tetragonal SnBaTl2Te4 (I-42m) by G0W0 with spin-orbit coupling → computed electronic band gap 1.04 eV
rhombohedral AlCuSe2 (R3m) by HSE06+D3(BJ) (remark: doubtful) → computed electronic band gap 0.27 eV [experimental value: AlCuSe2 (I-42d): band gap 2.65 eV]
Lu2CS (R-3m) by r2SCAN-L → computed electronic band gap 0.00 eV
monoclinic Ni6VTa (P21/m), SL with (m, n) = (2, 2) by TM → computed electronic band gap 0.00 eV
Li2PtH6 (Fm-3m) by DFT-HSE06 → computed electronic band gap 3.90 eV
cubic PuYCs2O6 (Fm-3m) by DFT-HSE06 → computed electronic band gap 2.90 eV
tetragonal NiPdPt2Co2 (P4mm), -0.75% equibiaxial strain in (001) by PBEsol+DMFT → computed electronic band gap 0.00 eV
monoclinic BeCN2 (Cc) by DFT-HSE06 → computed electronic band gap 1.93 eV
K2MnP2S7 (P-1) by r2SCAN+rVV10 → computed electronic band gap 0.61 eV
LaY4ScO9 (Cm) by DFT-HSE06 → computed electronic band gap 5.29 eV
VMnAl (P4/nmm) by DFT-r2SCAN → computed electronic band gap 0.00 eV
La3CI6 (P-1) by DFT-HSE06 → computed electronic band gap 0.96 eV